DFT results

Compound  Space group  Case  Method  Remark  Result  measured
orthorhombic La1 Ni5 Si3  Cmcm, orthorhombic  -  r2SCAN meta-GGA  -  single-crystal elastic constant C11 246 GPa; single-crystal elastic constant C12 110 GPa; single-crystal elastic constant C13 114 GPa; single-crystal elastic constant C22 295 GPa; single-crystal elastic constant C23 97.8 GPa; single-crystal elastic constant C33 267 GPa  -
rhombohedral hafnium(IV) nitride (Hf3N4)  R-3m, rhombohedral  -  r2SCAN meta-GGA  -  single-crystal elastic constant C11 414 GPa; single-crystal elastic constant C12 206 GPa; single-crystal elastic constant C13 133 GPa; single-crystal elastic constant C33 301 GPa; single-crystal elastic constant C44 104 GPa; single-crystal elastic constant C14 85.9 GPa  -
orthorhombic Al1 Ga2 Ge2 Ir1 Sc3  Amm2, orthorhombic  -  r2SCAN meta-GGA  -  electron occupation of the 4p subshell per germanium atom 3.2; band center ε_4p − EF of occupied Ge states -3.55 eV  -
monoclinic Br6 K1 U1  Cc, monoclinic  -  r2SCAN+rVV10  -  occupied Br 4p band centre relative to the VBM -1.69 eV  -
monoclinic Au3 C6 K1 Na2  C2/m, monoclinic  -  DFT-LDA  doubtful: it includes the strain energy of another functional's geometry  formation energy 0.39 eV per atom  -
LaAu2Ge2  I4/mmm  -  r2SCAN meta-GGA  -  V/N 20.9 A^3/atom  -
hexagonal B2 Gd3 Ni7  P6_3/mmc, hexagonal  -  r2SCAN meta-GGA  -  relative change in magnetic moment per unit volumetric strain, (dM/M)/(dV/V) 0.29; bulk modulus 143 GPa  -
orthorhombic Br5 Cs2 Pb1 Rb1  Immm, orthorhombic  -  r2SCAN+rVV10  -  E above hull 85 meV per atom; cohesive energy of the solid 3.08 eV per atom; crystal density 3.98 g cm⁻³; heat of formation with spin-orbit effects included -1.618 eV per atom  -
monoclinic ordered Ta0.5Nb0.5W2  C2/m, monoclinic  -  r2SCAN meta-GGA  -  W–W nearest-neighbor distance 2.73 Å; shortest Nb–W bond length 2.80 Å; shortest Ta–W bond length 2.80 Å  -
orthorhombic Nb12 Sb1 Sn3  Pmmm, orthorhombic  -  r2SCAN meta-GGA  -  mean atoms-in-molecules (AIM) charge on Nb 0.34 e; mean atoms-in-molecules (AIM) charge on Sn -0.98 e; mean atoms-in-molecules (AIM) charge on Sb -1.15 e  -
BaSn3O4  P-62c  electrons  HSE06+SOC  -  (S²σ/τ)_max at room temperature subject to abs(S) ≥ 100 μV/K 11 ×10¹⁰ W/(m K² s)  -
hexagonal gallium(III) sulfide  -  -  r2SCAN meta-GGA  -  largest component of the Pockels tensor 4.16 pm/V; maximum electro-optic figure of merit n³r 54.4 pm/V; maximum n³r/ε with ε along the applied field 4.98 pm/V  -
rhombohedral Ir1 O6 Sr3  R-3, rhombohedral  at 600 K  r2SCAN meta-GGA  -  phonon thermal conductivity 2.9 W/m-K; isotopically pure lattice thermal conductivity 2.9 W/m-K; lattice thermal conductivity including grain-boundary scattering (100 nm grains) 2.1 W/m-K; lattice contribution to the thermal diffusivity 1.2 mm²/s; volumetric heat capacity at constant volume 2.46 MJ/(m³ K); Cv-weighted anharmonic phonon linewidth as % of frequency 4.3  -
Mn3PdN antiperovskite(111) slab  -  Mn3Pd termination above N  r2SCAN meta-GGA  -  work function Φ 4.46 eV  -
orthorhombic Co1 Ir1 Nb1 Ru1  Pmmm, orthorhombic  at 6 GPa  r2SCAN meta-GGA  -  lowest zone-center optical phonon frequency (negative if imaginary) 149.6 cm^-1  -
La3RuI3  P21/m  -  r2SCAN+rVV10  -  electron occupation of the 5p subshell per iodine atom 5.2; band center ε_5p − EF of occupied I states -4.53 eV  -
LiBiSeS  R3m  -  r2SCAN shifted to the HSE06 gap+SOC  -  calculated absorption onset relative to the band gap 0.12 eV; optical absorption edge at 10 μm⁻¹ (direct transitions only) 1.92 eV; 589 nm absorption coefficient due to k-conserving transitions 18 per μm; maximum theoretical PV efficiency for a 0.5-micrometer-thick absorber (direct absorption only) 28.8 %  -
tetragonal Ga1 Mn4 Ta3  P4/mmm, tetragonal  -  r2SCAN+SOC  -  MAE density -3.84 MJ/m³; E_MCA -1.4 meV per magnetic atom; spin contribution to the magnetization 0.58 T  -
monoclinic ordered VPtS3Te0.5Se0.5  Cm, monoclinic  on the lattice of Nb2Pt2S6TeSe  PBEsol+DMFT  -  maximum PM-phase persistent d-shell moment 1.019 Bohr magnetons; maximum equal-time d-shell moment 1.976 Bohr magnetons; quasiparticle mass enhancement 2.241  -
TaB  Cmcm  -  PBEsol+SOC  -  TCR at room temperature 0.44 % per K; volume resistivity at 77 K 1.0 micro-ohm cm; lowest 8 nm nanowire resistivity among the three axes at room temperature 25 micro-ohm cm; electronic mean free path λ at room temperature weighted by contribution to the current 17 nm; Drude scattering time τ at room temperature 23 fs; electronic contribution to the thermal conductivity at room temperature (Wiedemann–Franz law) 70 W/m-K  -
Pd4Pt7Cu  P-3m1  -  r2SCAN meta-GGA  -  formation energy -0.05 eV per atom  -
LiBeP  P4/nmm  electrons  r2SCAN+SOC  -  (S²σ/τ)_max at room temperature subject to abs(S) ≥ 100 μV/K 3.5 ×10¹⁰ W/(m K² s)  -
orthorhombic Bi1 O4 Sr2  Pbam, orthorhombic  -  r2SCAN, from the optical spectrum  -  intraband plasma frequency 1.74 eV  -
trigonal lithium tetrafluoroborate (LiBF4)  P3_121, trigonal  hole transport  r2SCAN+SOC  The holes are so heavy that they may hop rather than move in bands, which the calculation assumes  peak relaxation-time-normalized power factor at room temperature 3.3 ×10¹⁰ W/(m K² s); peak relaxation-time-normalized power factor at 600 K 3.7 ×10¹⁰ W/(m K² s); peak relaxation-time-normalized power factor at 900 K 3.5 ×10¹⁰ W/(m K² s)  -
monoclinic La1 Mo1 N3  C2/c, monoclinic  hole transport  r2SCAN+SOC  -  thermoelectric power (TEP) at room temperature with doping of 1e+18 per cubic centimetre 710 μV/K; thermoelectric power (TEP) at room temperature with doping of 1e+19 per cubic centimetre 512 μV/K; thermoelectric power (TEP) at room temperature with doping of 1e+20 per cubic centimetre 316 μV/K; thermoelectric power (TEP) at room temperature with doping of 1e+21 per cubic centimetre 139 μV/K  -
tetragonal zirconium silicate (ZrSiO4)  I4_1/amd, tetragonal  +1% biaxial strain in the (110) plane  SevenNet-0 (machine-learned potential)  -  V/N 11.4 A^3/atom  unstrained ZrSiO4 (I41/amd): volume 10.94 Å³/atom (diffraction)
Zr3TiF15  C2/c  -  r2SCAN+U  -  me* (11° from [10−1]) 6.7 mₑ; me* (4° from [101]) 13 mₑ; electron effective mass along [010] 14 mₑ  -
hexagonal Cu1 Pd3(0001) slab  P6_3/mmc, hexagonal  6.7 Å film  r2SCAN meta-GGA  -  work function Φ 5.19 eV  -
Ca6TiO8  Fm-3m  -  r2SCAN meta-GGA  -  pressure coefficient of the band gap dE_g/dP 7.4 meV/GPa; calculated dE_g/d ln V -0.86 eV; calculated hydrostatic deformation potential of the lowest direct gap (dE/d ln V) -0.86 eV; bulk modulus 115 GPa  -
trigonal Co3 Ga2 Zr1  P-3m1, trigonal  -  r2SCAN meta-GGA  -  electron occupation of the 4p subshell per gallium atom 2.5; band center ε_4p − EF of occupied Ga states -3.77 eV  -
trigonal Bi1 Fr1 K1 Na1  P-3m1, trigonal  -  HSE06 hybrid DFT  -  calculated E_gap 0.27 eV  -
hexagonal ordered W0.25Mo0.75Se2  P-6m2, hexagonal  -  r2SCAN meta-GGA  -  NLO coefficient d_powder 4.14 pm/V; maximum SHG coefficient d for parallel pump and harmonic polarizations 6.00 pm/V; Miller δ 0.003 pm/V  -